Simulation summary

We ran derived from the RPA on formation and cohesion (on PBEsol's orbitals) on Cs$_2$(N$_3$)Br in P4/mbm and found that its formation energy per nitrogen atom in the random phase approximation is -1.42 eV.

We ran DFT (r2SCAN) on Bi$_3$O$_4$Cl in P4/mmm and found that its average volume per atom is 17.5 Å3/atom. Measurements on Bi3O4Cl (C2/c) find a volume of 18.66 Å³/atom (293 K, diffraction).

We ran HSE06@PBE on a (11-20) thin film of ordered Cd$_{0.5}$Zn$_{0.5}$S (thickness t ≈ 8 Å (ordered-cell indices), Te substitution at the outermost S sites) and found that its ionization potential is 6.46 eV.

We ran GW (G₀W₀@PBEsol) on half-Heusler TiPtGe in F-43m (under an applied pressure of 12 GPa) and found that its theoretical band gap E$_g$ is 1.34 eV.

We ran optB86b-vdW on MgCdBr4 in R-3m and found that its theoretical band gap E$_g$ is 3.14 eV.

We ran r²SCAN+D4 on ScSeI in Pmmn and found that its density is 4.42 g/cc and its decomposition energy (negative if stable) is -4 meV per atom.

When Rb$_2$TeI$_6$ in Fm-3m is calculated with DFT (r2SCAN), the clamped-ion permittivity ε$_∞$ computed with the r2SCAN functional is 5.29.

When Sr$_3$Hg$_2$ in P4/mbm is calculated with DFT (r2SCAN), the magnetization M is 0.00 μB/atom.